Q: What does PBE give for N substituting for O (2-fold site) in TiO2 (Pnma) (1 in 16)?
A: The calculated widest DOS gap near the Fermi level EF is 1.192 eV and the calculated HOMO-LUMO energy gap ΔEHL is 0.629 eV.
As measured, TiO2 (TiO2(B)) has a band gap of 3.0 eV (n-type).

Q: What does r2SCAN give for N-site P (site 4 of 6) in Al3GaIn2N6 (P3m1) (1 out of 18)?
A: The calculated widest DOS gap near the Fermi level EF is 1.532 eV and the calculated HOMO-LUMO energy gap ΔEHL is 1.532 eV.

Task: estimate the HSEsol result for neutral As on the In site in CuPt-type GaInAs2 (28 atoms per supercell).
Answer: calculated widest DOS gap near the Fermi level EF 0.207 eV and calculated HOMO-LUMO energy gap ΔEHL 0.207 eV
Measurements on Ga0.5In0.5As (alloy) find a band gap of 0.8 eV (polycrystal, 100 K, direct, n = 5e16 to 2.5e18 cm-3, photoconductivity).

Q: What does PBE0@PBE give for theta-aluminum oxide?
A: The calculated widest DOS gap near the Fermi level EF is 7.010 eV and the calculated HOMO-LUMO energy gap ΔEHL is 7.010 eV.
In experiments on it, the band gap is 7.4 eV (θ).

Task: estimate the HSE06 result for Sc-site Zr in scandium aluminate (R3c) (Zr doping level: 25%).
Answer: calculated widest DOS gap near the Fermi level EF 5.907 eV, calculated HOMO-LUMO energy gap ΔEHL 0.000 eV, M_tot per cell 1 Bohr magnetons and maximum site-projected spin moment 0.557 Bohr magnetons

Task: estimate the PBEsol result for neutral Cu in an interstitial position in AlGa5N6 (Cm) (36 atoms per supercell).
Answer: calculated widest DOS gap near the Fermi level EF 1.927 eV and calculated HOMO-LUMO energy gap ΔEHL 0.000 eV

Q: What does HSE06 give for In3PAs2 (I-4m2) (-1.5% biaxial strain in the (001) plane)?
A: The calculated widest DOS gap near the Fermi level EF is 0.839 eV and the calculated HOMO-LUMO energy gap ΔEHL is 0.839 eV.
As measured, unstrained In3PAs2 (alloy, F-43m) has a band gap of 0.7 eV (0 K, transmission edge and photoluminescence).

Q: What does PBE+D3(BJ) give for the neutral O vacancy in a sheet of tin monoxide (36 atoms per supercell)?
A: The calculated widest DOS gap near the Fermi level EF is 1.397 eV and the calculated HOMO-LUMO energy gap ΔEHL is 1.397 eV.